Computed values

Task: estimate the r²SCAN result for Ta2Be in I4/mcm.
Answer: theoretical energy gap including spin-orbit interaction 0.00 eV

Q: What does r2SCAN+rVV10 give for Fr2LiEuI6 in Fm-3m?
A: The theoretical energy gap including spin-orbit interaction is 0.00 eV.

Task: estimate the r²SCAN result for Ir2Sc4Si in R-3m.
Answer: theoretical energy gap including spin-orbit interaction 0.00 eV

Task: estimate the r²SCAN result for Pt2Pd5Zr in Pbam.
Answer: theoretical energy gap including spin-orbit interaction 0.00 eV

Q: What does r²SCAN give for ZnNb2Hf2 in I4/mmm?
A: The theoretical energy gap including spin-orbit interaction is 0.00 eV.

Task: estimate the HSE result for Au2SnTe3 in Imm2.
Answer: theoretical energy gap including spin-orbit interaction 0.00 eV

Q: What does HSE give for SnSe in Fmm2?
A: The theoretical energy gap including spin-orbit interaction is 0.00 eV.
Experiment gives SnSe (Pnma) a band gap of 0.85 eV (300 K, infrared absorption edge).

Q: What does r²SCAN give for Sc6PtAl3 in P21/m?
A: The theoretical energy gap including spin-orbit interaction is 0.00 eV.

Task: estimate the HSE result for the random-alloy phase of ZrO1.875Te0.125 in P21/c (remark: The cell didn't keep the structure that is given, since its atoms moved up to 1.7 Å from their sites, so its values are those of a distorted form).
Answer: theoretical energy gap including spin-orbit interaction 3.40 eV

Task: estimate the HSE result for the random-alloy phase of InN0.967P0.033 in P63mc.
Answer: theoretical energy gap including spin-orbit interaction 0.61 eV and theoretical bandgap bowing coefficient b 2.67 eV

Q: What does HSE give for BiAu6Ag in P4/mmm?
A: The theoretical energy gap including spin-orbit interaction is 0.00 eV.

Q: What does r2SCAN+rVV10 give for Pu3K3SbSe8 in R-3m?
A: The theoretical energy gap including spin-orbit interaction is 0.00 eV.

Q: What does r2SCAN+rVV10 give for Bi4Sr12PN3 in Im-3m?
A: The theoretical energy gap including spin-orbit interaction is 0.34 eV.

Task: estimate the r²SCAN result for Sn2Ti4CN in P-3m1.
Answer: theoretical energy gap including spin-orbit interaction 0.00 eV

Task: estimate the r²SCAN result for PtMoVTi in F-43m.
Answer: theoretical energy gap including spin-orbit interaction 0.00 eV

Task: estimate the r²SCAN result for SnAuNi2 in Pmmn.
Answer: theoretical energy gap including spin-orbit interaction 0.00 eV

Q: What does HSE give for V4Ba9Sb2O24 in P-3m1?
A: The theoretical energy gap including spin-orbit interaction is 5.05 eV.

Q: What does HSE give for Rh2BiSe2 in P21/m?
A: The theoretical energy gap including spin-orbit interaction is 0.00 eV.

Q: What does HSE give for a random alloy of Hg0.629Zn0.371Te in F-43m?
A: The theoretical energy gap including spin-orbit interaction is 0.46 eV and the theoretical bandgap bowing coefficient b is 0.35 eV.

Task: estimate the r²SCAN result for CaPdPt2 in R-3m.
Answer: theoretical energy gap including spin-orbit interaction 0.00 eV

Task: estimate the HSE result for the random-alloy phase of HfS0.741Se1.259 in P-3m1.
Answer: theoretical energy gap including spin-orbit interaction 1.26 eV, theoretical minimum direct band gap over the sampled k-points 2.40 eV, theoretical bandgap bowing coefficient b 0.12 eV and band gap bowing with SOC 0.19 eV

Task: estimate the r²SCAN result for Pt3Pd2V in P21/m.
Answer: theoretical energy gap including spin-orbit interaction 0.00 eV

Q: What does r2SCAN+rVV10 give for ZnCdTe2 in P-4m2?
A: The theoretical Eg^SOC is 1.10 eV.

Q: What does r2SCAN+rVV10 give for La7SbBr12 in R-3?
A: The theoretical energy gap including spin-orbit interaction is 0.00 eV.

Q: What does r²SCAN give for CuRu3Hf4 in Pmmm?
A: The theoretical energy gap including spin-orbit interaction is 0.00 eV.

Task: estimate the r²SCAN result for Sc2RuSnC in P4/mmm.
Answer: theoretical energy gap including spin-orbit interaction 0.00 eV

Task: estimate the r²SCAN result for Y2HfRh5B2 in P4/mbm.
Answer: theoretical energy gap including spin-orbit interaction 0.00 eV

Task: estimate the r²SCAN result for NbTi2Hf in P4/mmm.
Answer: theoretical energy gap including spin-orbit interaction 0.00 eV

Task: estimate the HSE result for a random alloy of In6W0.75Te0.25O12 in R-3.
Answer: theoretical energy gap including spin-orbit interaction 3.43 eV, theoretical smallest valence-to-conduction band separation at the same k-point 3.57 eV and theoretical bandgap bowing coefficient b 0.49 eV

Q: What does r²SCAN give for ZrInTe in P4/nmm?
A: The theoretical energy gap including spin-orbit interaction is 0.00 eV.

Task: estimate the r²SCAN result for Sr2Pd4SnGe3 in P-4m2.
Answer: theoretical energy gap including spin-orbit interaction 0.00 eV

Task: estimate the HSE result for Hf3NiPd3As4 in Pm.
Answer: theoretical energy gap including spin-orbit interaction 0.00 eV